Computed values

r2SCAN with spin–orbit coupling run on CrNi₆Ag (P4/mmm) finished: magnetocrystalline anisotropy constant = 0.18 MJ/m³, anisotropy field Ba = 1.5 T, hardness parameter κ = 1.61, upper bound on (BH)_max = 18 kJ/m³, μ₀M_spin = 0.30 T
HSE06 with spin–orbit coupling run on PtSnSe (Pca2₁) finished: σa/τ (undoped, 600 K) = 0.012 ×10¹⁸ per Ω m s, σa/τ (undoped, 900 K) = 0.20 ×10¹⁸ per Ω m s, b-axis electrical conductivity per relaxation time σ/τ of the undoped material at 600 K = 0.014 ×10¹⁸ per Ω m s, b-axis electrical conductivity per relaxation time σ/τ of the undoped material at 900 K = 0.26 ×10¹⁸ per Ω m s, c-axis electrical conductivity per relaxation time σ/τ of the undoped material at 600 K = 0.014 ×10¹⁸ per Ω m s, c-axis electrical conductivity per relaxation time σ/τ of the undoped material at 900 K = 0.24 ×10¹⁸ per Ω m s
DFT-r2SCAN run on Ca₃(BO₃)P (P6₃/mmc), temperature: 600 K finished: third- to second-order force ratio F3/F2 in percent at classical thermal displacements = 20, four-phonon share of heat-carrying phonon scattering in per cent = 18, percentage of κ_lat carried by phonon coherences = 25
DFT-r2SCAN run on FeₓLa₁₋ₓPd₃ (x = 0.5) (Pm3̄m), statistically disordered mixed crystal finished: average magnitude of the local Fe spin moment (atomic spheres) = 3.66 μB, average magnitude of the local Pd spin moment (atomic spheres) = 0.14 μB
r2SCAN with HSE06 band edges run on skutterudite IrP3 (Im-3), Si on P's site, in the growth that favours it most finished: midgap formation energy = -0.38 eV
r2SCAN+rVV10 shifted to the HSE06 gap run on C₂₀H₁₆Cl₂O₄S₂ (P1̄) finished: n at 589 nm along the indicatrix axis 41° from the crystallographic c axis = 1.73, n (λ = 589 nm, E at 38° to a) = 1.93, refractive index at 589 nm in a direction 27° from the b axis = 2.00
r2SCAN+rVV10 run on Pm3̄m KNiF₃(100) on F4̄3m AlP(100) finished: interfacial work of separation = 1.50 J/m^2, shortest film–substrate distance = 1.77 Å, interface dipole barrier = -0.10 eV
DFT-r2SCAN run on PdPt₅ (P4/mmm) finished: C11 = 345 GPa, C12 = 190 GPa, C13 = 216 GPa, C33 = 297 GPa, C66 = 44.1 GPa
DFT-PBEsol run on CuGaTe₂ (P3m1) finished: DOS near EF (about ±0.4 eV) = 0.254 states/eV per atom, isotropic shear modulus μ (Hill approximation) = 17.59 GPa, VRH-averaged elastic modulus E = 47.56 GPa, C11 = 75.26 GPa, C12 = 50.23 GPa, C13 = 30.99 GPa; vs experimental value: CuGaTe2 (chalcopyrite, I-42d): Young's modulus 60.4 GPa (ultrasound)
PET-OMat-S+D3(BJ) (machine-learned potential) run on InGaAlS₃ (Cm) finished: mean atomic volume = 22.9 Å^3/atom
DFT-r2SCAN run on ZnMnS₂ (P3m1), temperature: 300 K finished: lattice thermal conductivity = 20 W m⁻¹ K⁻¹, κ_lat without phonon-isotope scattering = 20 W m⁻¹ K⁻¹, lattice contribution to the thermal conductivity with 100 nm grains = 7.8 W m⁻¹ K⁻¹, phonon thermal diffusivity = 11 mm²/s, constant-volume volumetric heat capacity ρc_v = 1.83 MJ/(m³ K), anharmonic linewidth/frequency (heat-capacity-weighted, %) = 1.7
WC run on beta-Mg₂Si finished: calculated gap between the highest occupied and lowest unoccupied levels = 0.117 eV
DFT-r2SCAN run on Zr3Ir2PdZn2Al (Amm2) finished: mean Bader charge on zirconium atoms = 1.67 e, mean Bader charge on iridium atoms = -2.31 e, mean Bader charge on palladium atoms = -1.75 e, mean Bader charge on zinc atoms = -0.09 e, mean Bader charge on aluminum atoms = 1.51 e
DFT-PBEsol run on Heusler Co₂MnGa (Fm3̄m) finished: lowest q = 0 optical phonon frequency ν_opt (minus sign if imaginary) = 233.5 1/cm
DFT-r2SCAN run on Ba₃Y₂O₅Br₂ (I4/mmm) finished: basal-plane hole effective mass = 1.1 m_e, hole mass parallel to the c-axis = 34 m_e
DFT-r2SCAN run on PaTiO₄ (P2/c) finished: E_form = -3.60 eV per atom
DFT-r2SCAN run on Co3Rh2 (I4/mmm) finished: density = 10.3 g/cm3
HISS run on Mg₂SeTe (110) surface (I4̄2d), thickness t = 17.5 Å finished: surface IP = 6.78 eV
SCAN+rVV10 run on LiInO₂ (I4̄2d) finished: average electron effective mass = 0.33 m_e
DFT-r2SCAN run on NbSbO₄ (P1̄) finished: electron DOS mass mde = 6.8 m_e, conduction band effective density of states Nc at 300 K = 4.4e+20 per cm³, energy separation between the two lowest conduction bands = 0.01 eV, hole effective mass mh* = 1.8 m_e, effective hole mass for density of states calculations = 2.0 m_e, effective DOS Nv (T = 300 K) = 7e+19 per cm³
r2SCAN+U run on MnFe₅(PO₄)₆ (P1) finished: μ_Mn = -3.27 μB
DFT-PBEsol run on TaRhPtPd (I4̄m2) finished: calculated band-gap energy = 0.00 eV
DFT-r2SCAN run on Ca2Ag3Zn (Cm) finished: spectral reflectance R(λ) at 450 nm = 72 %, spectral reflectance R(λ) at 550 nm = 74 %, spectral reflectance R(λ) at 633 nm = 72 %, spectral reflectance R(λ) at 650 nm = 72 %
DFT-r2SCAN run on Cu₁₀Hg₃Zn₂Sn₅S₂₀ (201̄) surface (C2), Cu termination above S, Sn and CuS₂ and, on the other side, S termination above Zn finished: average surface energy = 0.52 J/m^2, isotropic part of the mean tensile surface stress = 0.3 N/m
r2SCAN+rVV10 and r2SCAN run on As₂S₃O₁₂ (P2₁/c) finished: mean LO phonon frequency ωLO = 52 meV
HSE06 with spin–orbit coupling run on Ag₃PS₄ (P4̄3n), electron carriers finished: thermoelectric power at 900 K and a carrier density of 1e+18 cm⁻³ = -456 μV K⁻¹, thermoelectric power at 900 K and a carrier density of 1e+19 cm⁻³ = -263 μV K⁻¹, thermoelectric power at 900 K and a carrier density of 1e+20 cm⁻³ = -107 μV K⁻¹
r2SCAN+rVV10 run on SrAgSb (P6̄2m) finished: K0 = 52 GPa
AMSET without the carriers' screening of phonons (r2SCAN's bands fitted to HSE06's, with spin-orbit coupling) run on Co₃RhSn₃Ge₃Te₆ (R3) finished: μn at 300 K from AMSET = 78 cm² V⁻¹ s⁻¹, maximum n-type power factor at 300 K (AMSET) = 29.9 μW/(cm K²), n-type Seebeck coefficient S (10¹⁹ cm⁻³, 300 K, AMSET) = -385 μV K⁻¹, maximum n-type thermoelectric figure of merit at 300 K for an assumed κL = 0.61, AMSET electron mobility along the second-best axis at 300 K = 62 cm² V⁻¹ s⁻¹, 1/τ_POP (electrons, pure crystal, 300 K) = 20.1 per ps
AM05 run on TiN finished: mean atomic volume = 9.3 Å^3/atom; vs experimental value: volume 9.49 Å³/atom (diffraction)
DFT-r2SCAN run on Sr₃Y(BO₃)₃ (R3̄) finished: convex hull distance ΔE_hull = 7 meV atom⁻¹, E_coh = 6.53 eV per atom, density = 4.23 g/cm3
DFT-r2SCAN run on FeRuPt₁₄ (Amm2) finished: magnitude of the spin contribution to the iron magnetic moment in the presence of SOC = 3.52 μB, magnitude of the spin contribution to the ruthenium magnetic moment in the presence of SOC = 1.33 μB
r2SCAN+rVV10 shifted to the HSE06 gap run on Rb3Se2S (P-62m) finished: real part of the refractive index at 589 nm with the electric field perpendicular to c = 1.81, n (E ∥ c, λ = 589 nm) = 2.15